Calculated properties

Compound  Symmetry  Functional  Result  experiment
BaMg2Si2O7  No. 15  r2SCAN meta-GGA  volume 13.2 Å3/atom  volume = 13.19 Å³/atom (diffraction)
Ti2C  Fd-3m  r2SCAN meta-GGA  reflectance at 450 nm 34 %; reflectance at 550 nm 51 %; reflectance at 633 nm 57 %; reflectance at 650 nm 57 %  -